Simulation summary

## LaNiIrO6 (P1, No. 1)
r2SCAN results
ρ: 7.20 g/cm³
ΔE vs. competing phases: 191 meV atom⁻¹
cohesive energy per atom: 5.17 eV/atom
DOS at the Fermi level: 0.57 per eV per atom

## BaSrSn (Pnma, No. 62)
HSE06+SOC results
Seebeck coefficient at zero doping and 600 K with 1/τ(E) ∝ DOS(E): -148 uV/K
Seebeck coefficient at zero doping and 900 K with 1/τ(E) ∝ DOS(E): -92 uV/K

## zinc-blende AlN
HSE06 results
calculated E_g (direct): 5.603 eV
measured: AlN (F-43m): smallest direct gap = 5.93 eV (film, spectroscopic ellipsometry)

## CaMgCo2Si2 (P-3m1, No. 164), at 9 gigapascals
SCAN+rVV10 results
remark: doubtful: the average over energy may be far from the value at the Fermi level itself, and can even change the other way
N(E) within ~0.2 eV of E_F: 0.296 states/eV per atom
spin polarisation near the Fermi level: 32.25 %

## AlSiP3 (Pnma, No. 62)
r2SCAN+SOC results
remark: The undoped crystal's own electrons and holes change the coefficient by 10 μV/K or more up to 10¹⁸ per cm³ at 600 K and up to 10¹⁹ at 900 K, and the second set's often at heavier doping and lower temperature too. Those values hang on the gap, and on giving electrons and holes the same relaxation time. r2SCAN usually makes a gap too narrow. HSE06 gives these bands a gap of 0.87 eV
thermopower S (undoped, c direction, 300 K): 157 uV/K
thermopower S (undoped, c direction, 600 K): 144 uV/K
thermopower S (undoped, c direction, 900 K): 136 uV/K

## NbSi2P4 (R3m, No. 160)
r2SCAN+D4 results
heat of formation: -0.40 eV/atom

## Mn3Fe (Pmm2, No. 25)
r2SCAN results
calculated band gap: 0.00 eV

## ordered In0.5Ga1.5O3 (Cm, No. 8)
r2SCAN results
heat of formation: -1.93 eV/atom

## Ti2Nb4Ga3C3 (C2/c)
r2SCAN results
remark: metallic, and in good metals electrons carry most of the heat
bulk-to-shear modulus ratio: 1.65
longitudinal elastic wave velocity (v_l): 6.77 km/s
speed of sound (transverse waves): 3.92 km/s
average acoustic velocity: 4.35 km/s
Θ_D: 536 K
minimum lattice contribution to the thermal conductivity: 1.4 W m⁻¹ K⁻¹

## ScPaS4 (C2/m, No. 12)
HSE06 results
calculated monolayer band gap: 2.63 eV

## Ta4CoC2 (Cmcm, No. 63)
r2SCAN results
elastic tensor component C44: 116 GPa
elastic tensor component C55: 159 GPa
elastic tensor component C66: 183 GPa

## Mg (0001)–MoSSe monolayer (Se side down) interface
r2SCAN+rVV10 with HSE06 band edges results
remark: this method failed a lab check: a barrier's change between two contacts, against spectra
n-type SBH: 0.560 eV
p-type SBH: 1.39 eV

## CaNiSn3 (I4mm)
r2SCAN results
shear modulus of elasticity: 19.5 GPa
Young's modulus E: 53.4 GPa
Poisson's ratio σ: 0.37
ρ: 6.37 g/cm³
bulk modulus: 67.0 GPa
universal elastic anisotropy index: 0.30

## MgAg2F8 (I422, No. 97)
r2SCAN results
E_onset (α = 10 μm⁻¹): 2.184 eV
optical reflectance for 589 nm light: 17.32 %
real part of the complex refractive index at 589 nm: 2.325
extinction coefficient at 589 nm: 0.439
real part of the complex refractive index at 193 nm: 0.777
extinction coefficient at 193 nm: 0.045

## HgIn4Sb4Se (R3m, No. 160), +0.8% axial strain in the [11-20] direction
HSE06 results
calculated E_g (direct): 0.163 eV

## ordered Ba0.6Sr0.2Ca0.2 (Cmcm, No. 63)
r2SCAN results
cohesive energy per atom: 1.97 eV/atom
ρ: 3.05 g/cm³

## antiperovskite Ba3SnO, Ba 3d core electrons, reference: barium, in space group 229
r2SCAN results
binding energy with respect to E_F: 780.22 eV
core-level shift: -0.28 eV
initial-state term of the binding energy shift ΔE_B: -0.72 eV
final-state screening contribution to the chemical shift: 0.44 eV

## Ca8NiAg2 (C2/m, No. 12)
r2SCAN results
3d-projected local density of states at the Fermi level per eV per calcium atom: 0.56
3d-projected local density of states at the Fermi level per eV per nickel atom: 0.13
4d-projected local density of states at the Fermi level per eV per silver atom: 0.020

## AgCuZnSiTe4 (I-4), Zn on Cu's site, in the growth that favours it most
r2SCAN+rVV10 with HSE06 band edges results
remark: further charges may be stable
E_form at the VBM (q = +1): 0.12 eV
E_form at the VBM (q = 0): 1.09 eV

## VxMg1−xB2 (x = 0.5) (P6/mmm, No. 191), randomly substituted solid solution
r2SCAN results
V/N: 8.5 Å³/atom

## ZnAlAsSe (R3m)
r2SCAN results
largest longitudinal component of the piezoelectric stress tensor in any direction: 0.12 C/m2
maximum longitudinal piezoelectric coefficient d_33*: 1.0 pC/N
largest shear component of the piezoelectric strain tensor: 1.5 pC/N
hydrostatic piezoelectric strain coefficient (magnitude): 1.3 pC/N
maximum longitudinal piezoelectric voltage coefficient g_33*: 10.9 mV m/N
maximum k_t²: 0.1 %

## Ag2PdO2 (Immm, No. 71), +2% equibiaxial strain in (010)
r2SCAN results
frequency of the lowest Γ-point optical mode (negative values denote imaginary frequencies): 36.82 cm⁻¹

## PdPtNi4B2 (Amm2, No. 38), under biaxial strain of +1.6% in the (001) plane, other dimensions fixed
HSE06 results
remark: doubtful: it relaxed to a cell whose proportions differ from the given one's by over 8%
N(E) within ~0.2 eV of E_F: 0.333 states/eV per atom
E_strain: 7.910 meV atom⁻¹
average in-plane normal stress (+ tensile, − compressive): 7.258 GPa

## AcPaNi2Si2 (P-3m1)
r2SCAN results
shortest Ni–Si bond length: 2.38 angstrom
shortest Pa–Ni bond length: 2.92 angstrom
shortest Ac–Si bond length: 3.28 angstrom